Simulation summary

r²SCAN gives the (10-11) surface of CaBe2As2 (P-3m1) an E_surf of 0.5 J m⁻².

r²SCAN gives lanthanum iron carbide (LaFeC) (C2/m) a Curie–Weiss temperature of -964 K, a width of the magnon spectrum of 315 meV, a maximum magnon velocity v_max of 120 km s⁻¹ and a minimum magnon velocity v_min of 74 km s⁻¹.

r²SCAN+rVV10 with HSE06 band edges predicts that N substituting for Se in Ga₅As₃Se₃ (Pmm2) (site 2h at 0.5 0.35 0.28) (remark: further charges may be stable) has a zero-phonon line for electron capture in charge state 0 of 0.98 eV, a Franck-Condon shift d_FC for capture of an electron by a center of charge 0 of 0.48 eV, a mean phonon energy ħω for electron capture at q = 0 of 21 meV, a lower bound on the electron–phonon coupling strength (Huang–Rhys S) for electron capture at defect charge 0 of 22.7, a classical activation energy for non-radiative electron capture by a centre of charge 0 of 0.13 eV and a photoluminescence peak energy for radiative recombination of a conduction-band electron with the defect in charge state 0 of 0.50 eV.

r²SCAN predicts that sodium manganese neptunium sulfide (Na₃Mn₂NpS₆) (C2/m) has a minimum manganese–sulfur bond distance d_min of 2.50 angstrom, a minimum neptunium–sulfur bond distance d_min of 2.66 angstrom and a minimum sodium–sulfur bond distance d_min of 2.78 angstrom.

r²SCAN gives YCuZrS4 (Imma) (at 300 K) a lattice thermal conductivity κ_L of an individual 100 nm crystallite along the a axis of 2.0 W/m·K, a grain-interior phonon thermal conductivity parallel to b at 100 nm grain size of 1.7 W/m·K and a κ_L ∥ c (within one 100 nm grain) of 1.6 W/m·K.

r²SCAN predicts that HZO (I4₁/a) has a phonon free energy at 50 K of 67 meV/atom, a phonon free energy at 100 K of 66 meV/atom, a phonon free energy at 200 K of 56 meV/atom, a phonon free energy at 298 K of 39 meV/atom, a phonon free energy at 600 K of -47 meV/atom and a phonon free energy at 1000 K of -218 meV/atom.

HSE06 gives FeMoO4F (C2/c) a computed direct gap E_g^dir of 3.91 eV.

MACE-MPA-0 (machine-learned potential) gives Ti3W2Zn (Cmmm) a volume of 16 Å³/atom.

r²SCAN predicts that the Tm-Mg-Sn compound TmMgSn (I4/mmm) (remark: 4f levels left out) has a computed E_g of 0.0 eV.

rVV10 gives sulfur dioxide (Pmc2₁) (remark: without LO-TO splitting) a highest phonon wavenumber at q = 0 (without LO–TO splitting) of 1163 cm⁻¹. In the lab, SO2 (Aea2) shows a highest zone-centre phonon of 1322 cm⁻¹ (infrared absorption).

r²SCAN gives strontium copper oxide (Sr₂CuO₄) (I4/mmm) an intraband plasma frequency Ω_p of 3.4 eV, a r.m.s. band velocity at the Fermi level of 0.61 ×10⁶ m/s, a N(E_F) for both spins of 0.15 per eV per atom, an EPC constant λ of 0.27, a transport electron-phonon coupling constant of 0.41 and an energy below which phonons contribute 50% of the transport coupling constant λ_tr of 45 meV.

r²SCAN predicts that the zinc cyanamide(110) surface (I4̄2d) (N termination above C, from the bulk band edges) has a surface ionization potential of 6.9 eV.

r²SCAN+rVV10 gives CrGeOS (R3m) an absolute value of eQV_zz/h at the germanium nucleus of 15.3 MHz, a highest Ge NQR frequency of 2.50 MHz, an oxygen electric field gradient (V_zz) of 4.59 ×10²¹ V/m², a η_Q(O) of 0.15, an absolute value of eQV_zz/h at the oxygen nucleus of 2.84 MHz and a highest O NQR frequency of 0.849 MHz.

HSE06 predicts that magnesium cadmium zinc telluride (Mg₂CdZnTe₄) (Cm) (-0.75% uniaxial strain along [010]) has a computed E_g of 2.3 eV.

r²SCAN+rVV10 gives magnesium gold fluoride (MgAu₂F₁₂) (P4̄m2) an average QTAIM charge of Mg of 1.83 e, an average QTAIM charge of Au of 2.17 e and an average QTAIM charge of F of -0.51 e.

PET-OMat-S (machine-learned potential) predicts that the Ce-Li-In compound CeLi₂In (P4/mmm) (P4/mmm order with 67% unlike pairs) has a relative energy E_rel (reference: Fm3̄m ordering) of 214.7 meV/atom.

r²SCAN gives SnBaGeO₅ (C2/c) an energy separation between the two highest valence bands of 0.18 eV.

r²SCAN with HSE06 band edges predicts that Cl substituting for O in fergusonite lutetium niobate (site 8f at 0.17 0.29 0.66) (remark: further charges may be stable) has a zero-phonon line energy E_ZPL for capture of a hole by the defect with charge 0 of 3.86 eV, a reorganisation energy λ for hole capture by a centre of charge 0 of 0.90 eV, an avg. phonon energy (h⁺ capture at q = 0) of 67 meV, a lower bound on the Huang–Rhys factor S for hole capture in charge state 0 of 13.5, a classical energy barrier for hole capture by multiphonon emission at charge 0 of 2.44 eV and a free-to-bound emission peak (radiative hole capture, initial q = 0) of 2.96 eV.

r²SCAN gives the Np-Ni-Sn compound NpNiSn (Pnma) a formation energy per atom of -0.5 eV atom⁻¹.

r²SCAN+rVV10 predicts that manganese platinum selenide (MnPt₃Se₈) (R3̄m) (at 300 K) has a size of cubic forces relative to harmonic forces in per cent for classical thermal motion of 16, a 100 × τ_4ph⁻¹/τ_total⁻¹ for heat-carrying modes of 5 and a percentage of κ_lat carried by phonon coherences of 0.00.

SevenNet-0 (machine-learned potential) predicts that barium gallium oxide (Ba₂GaO₄) (I4/mmm) has an elastic modulus C44 of 30.47 GPa, a Hill-averaged Poisson ratio of 0.325, an isotropic aggregate V_P of 4.785 km s⁻¹, a shear sound speed (polycrystalline) of 2.439 km s⁻¹ and a θ_D from the mean sound velocity of 323.5 K.

r²SCAN gives Ir2B3 (P63/mmc) a formation energy per atom of -0.2 eV atom⁻¹.

r²SCAN + spin-orbit coupling predicts that negative charge carriers (e⁻) in colquiriite-type GaCaLiF₆ has a S (600 K, doping 1e+18 cm⁻³) of -519 uV/K, a S (600 K, doping 1e+19 cm⁻³) of -323 uV/K and a S (600 K, doping 1e+20 cm⁻³) of -146 uV/K.

r²SCAN gives mercury zinc selenide (HgZn₃Se₄) (Pmn2₁) a fixed-lattice dE_VBM/dT at 300 K of 0.11 meV/K, a zero-point renormalization of the valence band maximum at fixed lattice parameters of 29 meV and a valence band edge shift at 300 K (fixed lattice) of 52 meV.

r²SCAN predicts that silver plutonium oxide (AgPu₂O₈) (C2/m) has a minimum plutonium–oxygen bond distance d_min of 1.80 angstrom and a minimum silver–oxygen bond distance d_min of 2.07 angstrom.

r²SCAN predicts that the (21̄1̄2) surface plane of calcium zinc fluoride (CaZn₂F₆) (P3̄1m) has an E_surf of 0.6 J m⁻².

PBEsol gives Al₃CuP₂Se₂ (P4̄m2) (remark: without LO-TO splitting) a highest phonon wavenumber at q = 0 (without LO–TO splitting) of 444 cm⁻¹.

r²SCAN+rVV10 predicts that lithium copper protactinium telluride (LiCuPaTe₃) (Cmcm) has a volume of 28 Å³/atom.

r²SCAN predicts that dihafnium sulfide (P6₃/mmc) has a K_0 of 140 GPa.

r²SCAN+rVV10 predicts that YGeSbTe₄ (P2₁/m) has a κ_L along a at 300 K (BTE, r2SCAN) of 2.70 W/m·K, a b-axis κ_l at T = 300 K obtained by solving the BTE with the r²SCAN functional of 3.01 W/m·K, a lattice contribution to the c-axis thermal conductivity at 300 K from Boltzmann transport theory at the r2SCAN level of 0.86 W/m·K, a Λ at κ_cum/κ_L = 0.5 (r2SCAN phonon BTE, 300 K) of 26.1 nm, an isotopically pure average lattice thermal conductivity at 300 K (r2SCAN, BTE) of 2.19 W/m·K and a four-phonon scattering rate of heat-carrying phonons normalized to their total rate at 300 K (Boltzmann equation, r2SCAN functional) of 7.0 %.

r²SCAN+U shifted to the HSE06 gap gives NiP3O9 (P-1) a refractive index for 589 nm light polarised at an angle of 42° to the b-axis of 1.02, a refractive index at 589 nm at 37° to the c axis of 1.44 and a refractive index at 589 nm for light polarized at 48° to a of 1.69.

rVV10 gives AuPSe4 (P-1) a hole conductivity effective mass (directional harmonic mean) of 1.936 m₀, a G_VRH of 8.19 GPa, a VRH Young's modulus of 21.39 GPa and a Hill-averaged Poisson ratio of 0.307.